Within GGA-PBEsol, NiRhAl₂ (P4/mmm) is found to have an elastic stiffness c13 of 161.5 GPa, an elastic stiffness c33 of 246.3 GPa, an elastic stiffness c44 of 123.0 GPa, a ħω_p (directional average) of 5.310 eV, a Drude plasma frequency for light polarized in the basal plane of 5.381 eV and a ħω_p,c of 5.166 eV.
In experiments on InP (F-43m), the microindentation hardness is 540 kgf/mm², or 5.3 GPa and the longitudinal speed of sound is 4.99 km/s. In experiments on InP (zincblende, F-43m), the Poisson's ratio is 0.37 (single crystal, 300 K, stress and strain within (111) plane, derived from measured elastic constants, ultrasound velocity). Within GGA-PBEsol, wurtzite indium phosphide is found to have an elastic stiffness c13 of 36.57 GPa, an elastic stiffness c33 of 130.0 GPa, an elastic stiffness c44 of 26.52 GPa, a Hill-averaged Poisson ratio of 0.293, an empirically predicted hardness HV of 4.823 GPa and a longitudinal acoustic velocity (polycrystalline average) of 4.785 km s⁻¹.
Within GGA-PBEsol, YAlN₂ (P3m1) is found to have an elastic stiffness c13 of 113.8 GPa, an elastic stiffness c33 of 203.5 GPa, an elastic stiffness c44 of 35.09 GPa, a Hill-averaged Poisson ratio of 0.361, a longitudinal acoustic velocity (polycrystalline average) of 6.773 km s⁻¹ and a polycrystalline transverse sound velocity of 3.159 km s⁻¹.
α-molybdenum diboride (P6/mmm) was studied in GGA-PBEsol, where its elastic stiffness c13 equals 246.6 GPa, its elastic stiffness c33 equals 410.7 GPa, its elastic stiffness c44 equals 163.3 GPa, its Hill-averaged Poisson ratio equals 0.275, its longitudinal acoustic velocity (polycrystalline average) equals 8.519 km s⁻¹ and its polycrystalline transverse sound velocity equals 4.744 km s⁻¹.
In experiments on Hf (P63/mmc), the C13 is 65.8 GPa (hcp, single crystal, 73 K, contains 4.1 mass% Zr), the C33 is 196.9 GPa (hcp, single crystal, 298 K, contains 4.1 mass% Zr), the C44 is 55.7 GPa (single crystal, 300 K), the Poisson's ratio is 0.281 (single crystal, Hill average of measured single-crystal constants), the longitudinal speed of sound is 3671 m/s and the transverse speed of sound is 2000 m/s (hcp). Within GGA-PBE, hcp hafnium is found to have an elastic stiffness c13 of 68.31 GPa, an elastic stiffness c33 of 197.7 GPa, an elastic stiffness c44 of 54.07 GPa, a Hill-averaged Poisson ratio of 0.280, a longitudinal acoustic velocity (polycrystalline average) of 3.746 km s⁻¹ and a polycrystalline transverse sound velocity of 2.071 km s⁻¹.
Measurements on Au (Fm-3m) find a plasma energy of 9.03 eV (Drude fit by eye to infrared optical constants) and a plasma energy of 8.6 eV (Drude model). Within GGA-PBEsol, 4H-gold is found to have an elastic stiffness c13 of 142.1 GPa, an elastic stiffness c33 of 222.8 GPa, an elastic stiffness c44 of 19.43 GPa, a ħω_p (directional average) of 8.669 eV, a Drude plasma frequency for light polarized in the basal plane of 8.730 eV and a ħω_p,c of 8.545 eV.
CuAu-ordered GaAlN₂ was studied in GGA-PBEsol, where its elastic stiffness c13 equals 152.3 GPa, its elastic stiffness c33 equals 274.4 GPa, its elastic stiffness c44 equals 162.0 GPa, its Hill-averaged Poisson ratio equals 0.259, its empirically predicted hardness HV equals 16.83 GPa and its longitudinal acoustic velocity (polycrystalline average) equals 8.506 km s⁻¹.
Within GGA-PBEsol, MgZnTe₂ (R3m) is found to have an elastic stiffness c13 of 27.39 GPa, an elastic stiffness c33 of 75.77 GPa, an elastic stiffness c44 of 13.06 GPa, a Hill-averaged Poisson ratio of 0.330, a longitudinal acoustic velocity (polycrystalline average) of 3.689 km s⁻¹ and a polycrystalline transverse sound velocity of 1.857 km s⁻¹.
Within GGA-PBEsol, TaRhCoAl (P4mm) is found to have an elastic stiffness c13 of 173.3 GPa, an elastic stiffness c33 of 336.0 GPa, an elastic stiffness c44 of 128.8 GPa, a ħω_p (directional average) of 5.310 eV, a Drude plasma frequency for light polarized in the basal plane of 5.206 eV and a ħω_p,c of 5.511 eV.
Within r²SCAN, Cu₂MoRu (P4/mmm) is found to have an elastic stiffness c13 of 179.8 GPa, an elastic stiffness c33 of 268.7 GPa, an elastic stiffness c44 of 127.7 GPa, a ħω_p (directional average) of 5.998 eV, a Drude plasma frequency for light polarized in the basal plane of 7.119 eV and a ħω_p,c of 2.564 eV.
L10 AuCu (P4/mmm) was studied in GGA-PBEsol, where its elastic stiffness c13 equals 162.1 GPa, its elastic stiffness c33 equals 180.1 GPa, its elastic stiffness c44 equals 74.72 GPa, its Hill-averaged Poisson ratio equals 0.397, its longitudinal acoustic velocity (polycrystalline average) equals 3.812 km s⁻¹ and its polycrystalline transverse sound velocity equals 1.575 km s⁻¹.
NiCu2Hg (P4/mmm) was studied in GGA-PBEsol, where its elastic stiffness c13 equals 128.5 GPa, its elastic stiffness c33 equals 204.7 GPa, its elastic stiffness c44 equals 75.62 GPa, its Hill-averaged Poisson ratio equals 0.335, its longitudinal acoustic velocity (polycrystalline average) equals 4.394 km s⁻¹ and its polycrystalline transverse sound velocity equals 2.189 km s⁻¹.